The ionization energy of actinium is 5.38 eV. The ionization energy of the thorium atom is 6.31 eV.